Q: What does r2SCAN give for monoclinic WMg₃O₆ (P2₁/c, no. 14)?
A: The bulk elastic modulus is 155 GPa.

Task: estimate the r2SCAN result for tetragonal In₄Rh₂Ru (I4/mmm, no. 139).
Answer: bulk elastic modulus 145 GPa

Q: What does r2SCAN give for triclinic GaLuRb₂BrCl₅ (P1, no. 1)?
A: The bulk elastic modulus is 18 GPa.

Task: estimate the r2SCAN result for V2RhPt (Cmmm).
Answer: bulk elastic modulus 222 GPa

Q: What does r2SCAN give for tetragonal Mg₂Y₇H₁₀ (I4/mmm, no. 139)?
A: The bulk elastic modulus is 62 GPa.

Task: estimate the PBEsol result for rhombohedral KCsBrI (R3m, no. 160).
Answer: bulk elastic modulus 12 GPa

Q: What does PET-OMat-S (machine-learned potential) give for Ta2SiB (P63/mmc)?
A: The bulk elastic modulus is 202 GPa.

Task: estimate the PBEsol result for cubic Pd₂Sc (Fd3̄m, no. 227).
Answer: bulk elastic modulus 154 GPa

Task: estimate the r2SCAN+rVV10 result for triclinic C₁₄H₁₄O₃ (P1̄, no. 2).
Answer: bulk elastic modulus 14 GPa

Task: estimate the r2SCAN result for La3Pd2Ge4 (C2/m).
Answer: bulk elastic modulus 85 GPa

Task: estimate the r2SCAN result for TcO(PO4) (P4/n).
Answer: bulk elastic modulus 38 GPa

Task: estimate the SevenNet-0+D3(BJ) (machine-learned potential) result for CHP5O3 (Cc) (remark: doubtful: it relaxed to a cell whose proportions differ from the given one's by over 8%).
Answer: bulk elastic modulus 33 GPa

Task: estimate the r2SCAN result for tetragonal Al₈Cu₄YSi (I4/mmm, no. 139).
Answer: bulk elastic modulus 108 GPa

Q: What does r2SCAN+rVV10 give for C6H10Cl6O2 (P21/c)?
A: The bulk elastic modulus is 11 GPa.

Task: estimate the r2SCAN result for Sr2PdZn3 (Pmm2).
Answer: bulk elastic modulus 44 GPa

Q: What does r2SCAN give for monoclinic VSr₃O₄N (P2₁/c, no. 14)?
A: The bulk elastic modulus is 59 GPa.

Q: What does PET-OMat-S (machine-learned potential) give for orthorhombic ordered BaZn₀.₅Mg₀.₅ (Imm2, no. 44)?
A: The bulk elastic modulus is 17 GPa.

Task: estimate the r2SCAN+U result for tetragonal Mo₁₆MnMg₇O₃₂ (I4̄2m, no. 121).
Answer: bulk elastic modulus 157 GPa

Task: estimate the r2SCAN result for beta-V₃S.
Answer: bulk elastic modulus 215 GPa

Q: What does r2SCAN+rVV10 give for triclinic C₄H₈Br₂CdO₄Pb₂ (P1̄, no. 2)?
A: The bulk elastic modulus is 20 GPa.

Task: estimate the r2SCAN result for La2InSi (Amm2).
Answer: bulk elastic modulus 59 GPa

Task: estimate the r2SCAN result for rhombohedral Zn₂Mg₃Sc₃ (R3m, no. 160).
Answer: bulk elastic modulus 59 GPa

Task: estimate the r2SCAN result for hexagonal Mn₆TbGe₆ (P6/mmm, no. 191).
Answer: bulk elastic modulus 133 GPa

Q: What does r2SCAN give for monoclinic Al₃Cr₄Sc₂C₃ (C2/c, no. 15)?
A: The bulk elastic modulus is 139 GPa.

Task: estimate the r2SCAN+rVV10 result for monoclinic InSb₂Se (P2₁/m, no. 11).
Answer: bulk elastic modulus 32 GPa

Task: estimate the r2SCAN result for Rh6Ga5Al (Immm).
Answer: bulk elastic modulus 212 GPa

Task: estimate the r2SCAN+rVV10 result for orthorhombic Y₄CTe₃ (Cmmm, no. 65).
Answer: bulk elastic modulus 74 GPa

Task: estimate the r2SCAN result for rhombohedral ordered K₀.₅Na₀.₅Cl (R3̄m, no. 166).
Answer: bulk elastic modulus 23 GPa

Task: estimate the r2SCAN+U result for TiMnO₃-I.
Answer: bulk elastic modulus 176 GPa
As measured, it has a bulk modulus of 170 GPa.

Task: estimate the r2SCAN result for rhombohedral BiAgSe₂ (R3̄m, no. 166).
Answer: bulk elastic modulus 61 GPa

Task: estimate the r2SCAN+rVV10 result for trigonal Pt₂HgSe₃ (P3̄m1, no. 164).
Answer: bulk elastic modulus 71 GPa

Q: What does r2SCAN give for rhombohedral Tl₆TeO₁₂ (R3̄, no. 148)?
A: The bulk elastic modulus is 137 GPa.